First-principles data

orthorhombic Br3 Fe1 K1 [Pnma, No. 62]; r²SCAN+U+rVV10; S_vib at 50 K 33.0 J/(mol K); S_vib at 100 K 89.0 J/(mol K); S_vib at 200 K 165.0 J/(mol K); S_vib at 298 K 213.0 J/(mol K); S_vib at 600 K 299.0 J/(mol K); S_vib at 1000 K 362.0 J/(mol K)
orthorhombic Cu1 Mg1 O4 V1 [Cmcm, No. 63]; r²SCAN; S_vib at 50 K 12.6 J/(mol K); S_vib at 100 K 39.2 J/(mol K); S_vib at 200 K 95.9 J/(mol K); S_vib at 298 K 144.2 J/(mol K); S_vib at 600 K 247.8 J/(mol K); S_vib at 1000 K 332.5 J/(mol K)
ZnCoFe4O8 [F-43m]; r²SCAN+U; S_vib at 50 K 10 J/(mol K); S_vib at 100 K 49 J/(mol K); S_vib at 200 K 154 J/(mol K); S_vib at 298 K 251 J/(mol K); S_vib at 600 K 463 J/(mol K); S_vib at 1000 K 634 J/(mol K)
SrIn2O4 [Fd-3m]; r²SCAN; S_vib at 50 K 12.6 J/(mol K); S_vib at 100 K 44.1 J/(mol K); S_vib at 200 K 107.8 J/(mol K); S_vib at 298 K 161.0 J/(mol K); S_vib at 600 K 270.2 J/(mol K); S_vib at 1000 K 357.0 J/(mol K)
monoclinic P2 S6 Sr2 [P2₁/c, No. 14]; r²SCAN; S_vib at 50 K 33 J/(mol K); S_vib at 100 K 99 J/(mol K); S_vib at 200 K 210 J/(mol K); S_vib at 298 K 291 J/(mol K); S_vib at 600 K 451 J/(mol K); S_vib at 1000 K 575 J/(mol K)
orthorhombic C4 Fe1 Y2 [Ibam, No. 72]; r²SCAN; S_vib at 50 K 6.3 J/(mol K); S_vib at 100 K 28.7 J/(mol K); S_vib at 200 K 79.1 J/(mol K); S_vib at 298 K 123.2 J/(mol K); S_vib at 600 K 221.9 J/(mol K); S_vib at 1000 K 304.5 J/(mol K)
Ba2ZnGe2O7 [P-421m]; r²SCAN; S_vib at 50 K 29 J/(mol K); S_vib at 100 K 91 J/(mol K); S_vib at 200 K 200 J/(mol K); S_vib at 298 K 287 J/(mol K); S_vib at 600 K 468 J/(mol K); S_vib at 1000 K 614 J/(mol K)
stannite Cu₂HgSnSe₄; r²SCAN; S_vib at 50 K 62.4 J/(mol K); S_vib at 100 K 144.0 J/(mol K); S_vib at 200 K 260.0 J/(mol K); S_vib at 298 K 335.2 J/(mol K); S_vib at 600 K 472.0 J/(mol K); S_vib at 1000 K 573.6 J/(mol K)
orthorhombic Ni4 O5 Zn1 [Immm, No. 71]; r²SCAN+U; S_vib at 50 K 6 J/(mol K); S_vib at 100 K 36 J/(mol K); S_vib at 200 K 120 J/(mol K); S_vib at 298 K 194 J/(mol K); S_vib at 600 K 350 J/(mol K); S_vib at 1000 K 473 J/(mol K)
rhombohedral Al1 Cr2 Mn1 Se6 [R3, No. 146]; r²SCAN; S_vib at 50 K 30 J/(mol K); S_vib at 100 K 106 J/(mol K); S_vib at 200 K 238 J/(mol K); S_vib at 298 K 329 J/(mol K); S_vib at 600 K 497 J/(mol K); S_vib at 1000 K 624 J/(mol K)
monoclinic O4 V1 Zr1 [P2/c, No. 13]; r²SCAN+U; S_vib at 50 K 2.4 J/(mol K); S_vib at 100 K 16.2 J/(mol K); S_vib at 200 K 56.4 J/(mol K); S_vib at 298 K 94.8 J/(mol K); S_vib at 600 K 182.4 J/(mol K); S_vib at 1000 K 255.0 J/(mol K)
hexagonal Cs6 Ga1 K3 Sb4 [P6₃/mmc, No. 194]; r²SCAN+rVV10; S_vib at 50 K 190 J/(mol K); S_vib at 100 K 385 J/(mol K); S_vib at 200 K 612 J/(mol K); S_vib at 298 K 748 J/(mol K); S_vib at 600 K 990 J/(mol K); S_vib at 1000 K 1168 J/(mol K)
orthorhombic strontium arsenide (Sr3As2) [Pnma, No. 62]; r²SCAN+rVV10; S_vib at 50 K 29.5 J/(mol K); S_vib at 100 K 84.5 J/(mol K); S_vib at 200 K 160.5 J/(mol K); S_vib at 298 K 208.5 J/(mol K); S_vib at 600 K 294.0 J/(mol K); S_vib at 1000 K 357.5 J/(mol K)
triclinic copper tungstate (CuWO4) [P1̄, No. 2]; r²SCAN; S_vib at 50 K 9.6 J/(mol K); S_vib at 100 K 31.8 J/(mol K); S_vib at 200 K 79.2 J/(mol K); S_vib at 298 K 118.8 J/(mol K); S_vib at 600 K 206.4 J/(mol K); S_vib at 1000 K 278.4 J/(mol K); vs measured: standard entropy 129 J/(mol K) (298 K)
monoclinic O6 Sc3 Y1 [P2₁/m, No. 11]; r²SCAN; S_vib at 50 K 5 J/(mol K); S_vib at 100 K 29 J/(mol K); S_vib at 200 K 101 J/(mol K); S_vib at 298 K 169 J/(mol K); S_vib at 600 K 320 J/(mol K); S_vib at 1000 K 442 J/(mol K)
hexagonal Ba4 Br6 O1 [P6₃mc, No. 186]; r²SCAN+rVV10; S_vib at 50 K 98 J/(mol K); S_vib at 100 K 229 J/(mol K); S_vib at 200 K 397 J/(mol K); S_vib at 298 K 502 J/(mol K); S_vib at 600 K 690 J/(mol K); S_vib at 1000 K 829 J/(mol K)
monoclinic Ca3 K2 O10 Si3 [C2/c, No. 15]; r²SCAN; S_vib at 50 K 20 J/(mol K); S_vib at 100 K 86 J/(mol K); S_vib at 200 K 229 J/(mol K); S_vib at 298 K 347 J/(mol K); S_vib at 600 K 605 J/(mol K); S_vib at 1000 K 819 J/(mol K)
cubic Fe1 Ge1 Ru1 Ti1 [F4̄3m, No. 216]; r²SCAN; S_vib at 50 K 3.6 J/(mol K); S_vib at 100 K 21.6 J/(mol K); S_vib at 200 K 66.4 J/(mol K); S_vib at 298 K 100.4 J/(mol K); S_vib at 600 K 166.4 J/(mol K); S_vib at 1000 K 216.4 J/(mol K)
monoclinic Se7 Sn5 [C2/m, No. 12]; r²SCAN+rVV10; S_vib at 50 K 95 J/(mol K); S_vib at 100 K 229 J/(mol K); S_vib at 200 K 412 J/(mol K); S_vib at 298 K 526 J/(mol K); S_vib at 600 K 732 J/(mol K); S_vib at 1000 K 884 J/(mol K)
Ag2MgSnSe4 [I-42m]; r²SCAN+rVV10; S_vib at 50 K 74.4 J/(mol K); S_vib at 100 K 153.6 J/(mol K); S_vib at 200 K 266.4 J/(mol K); S_vib at 298 K 340.8 J/(mol K); S_vib at 600 K 476.8 J/(mol K); S_vib at 1000 K 577.6 J/(mol K)
B2 ScMg [Pm3̄m, No. 221]; r²SCAN; S_vib at 50 K 4.6 J/(mol K); S_vib at 100 K 18.4 J/(mol K); S_vib at 200 K 44.0 J/(mol K); S_vib at 298 K 61.8 J/(mol K); S_vib at 600 K 95.4 J/(mol K); S_vib at 1000 K 120.6 J/(mol K)
orthorhombic Li1 Mn1 O4 V1 [Cmcm, No. 63]; r²SCAN+U; S_vib at 50 K 5.6 J/(mol K); S_vib at 100 K 28.0 J/(mol K); S_vib at 200 K 82.6 J/(mol K); S_vib at 298 K 129.5 J/(mol K); S_vib at 600 K 232.4 J/(mol K); S_vib at 1000 K 316.4 J/(mol K)
rhombohedral neodymium aluminate (NdAlO3) [R3̄c, No. 167]; r²SCAN; S_vib at 50 K 5.0 J/(mol K); S_vib at 100 K 20.0 J/(mol K); S_vib at 200 K 55.0 J/(mol K); S_vib at 298 K 87.0 J/(mol K); S_vib at 600 K 160.5 J/(mol K); S_vib at 1000 K 221.0 J/(mol K); vs measured: standard entropy 99.3 J/(mol K) (298.15 K, adiabatic calorimetry)
tetragonal Ga4 Sc1 V2 [I4/mmm, No. 139]; r²SCAN; S_vib at 50 K 14.0 J/(mol K); S_vib at 100 K 60.2 J/(mol K); S_vib at 200 K 148.4 J/(mol K); S_vib at 298 K 210.7 J/(mol K); S_vib at 600 K 327.6 J/(mol K); S_vib at 1000 K 415.8 J/(mol K)
monoclinic Ca2 Hf3 S8 [C2/m, No. 12]; r²SCAN; S_vib at 50 K 43 J/(mol K); S_vib at 100 K 129 J/(mol K); S_vib at 200 K 285 J/(mol K); S_vib at 298 K 396 J/(mol K); S_vib at 600 K 612 J/(mol K); S_vib at 1000 K 776 J/(mol K)
BaCr(PO4)2 [C2/m]; r²SCAN+U; S_vib at 50 K 18 J/(mol K); S_vib at 100 K 56 J/(mol K); S_vib at 200 K 138 J/(mol K); S_vib at 298 K 208 J/(mol K); S_vib at 600 K 371 J/(mol K); S_vib at 1000 K 510 J/(mol K)
rhombohedral Br9 Cs3 Ho2 [R3̄c, No. 167]; r²SCAN+rVV10; S_vib at 50 K 181 J/(mol K); S_vib at 100 K 363 J/(mol K); S_vib at 200 K 584 J/(mol K); S_vib at 298 K 720 J/(mol K); S_vib at 600 K 960 J/(mol K); S_vib at 1000 K 1138 J/(mol K)
orthorhombic Co1 Cr2 S3 Se1 [Imm2, No. 44]; r²SCAN; S_vib at 50 K 9.8 J/(mol K); S_vib at 100 K 44.1 J/(mol K); S_vib at 200 K 120.4 J/(mol K); S_vib at 298 K 179.2 J/(mol K); S_vib at 600 K 293.3 J/(mol K); S_vib at 1000 K 381.5 J/(mol K)
orthorhombic Ca1 Mn2 N1 P1 [Cmcm, No. 63]; r²SCAN; S_vib at 50 K 4.5 J/(mol K); S_vib at 100 K 26.0 J/(mol K); S_vib at 200 K 76.0 J/(mol K); S_vib at 298 K 116.0 J/(mol K); S_vib at 600 K 195.5 J/(mol K); S_vib at 1000 K 257.5 J/(mol K)
monoclinic Ca2 O8 Sn1 Ti2 [C2/m, No. 12]; r²SCAN; S_vib at 50 K 12 J/(mol K); S_vib at 100 K 49 J/(mol K); S_vib at 200 K 146 J/(mol K); S_vib at 298 K 233 J/(mol K); S_vib at 600 K 428 J/(mol K); S_vib at 1000 K 585 J/(mol K)
anti-bixbyite magnesium nitride (Mg3N2); r²SCAN; S_vib at 50 K 1.0 J/(mol K); S_vib at 100 K 9.5 J/(mol K); S_vib at 200 K 40.5 J/(mol K); S_vib at 298 K 72.5 J/(mol K); S_vib at 600 K 146.5 J/(mol K); S_vib at 1000 K 207.0 J/(mol K); vs measured: standard entropy 87.9 J/(mol K) (298 K)
orthorhombic praseodymium chromite (PrCrO3); r²SCAN+U; S_vib at 50 K 5.5 J/(mol K); S_vib at 100 K 21.5 J/(mol K); S_vib at 200 K 60.5 J/(mol K); S_vib at 298 K 95.0 J/(mol K); S_vib at 600 K 170.5 J/(mol K); S_vib at 1000 K 231.5 J/(mol K)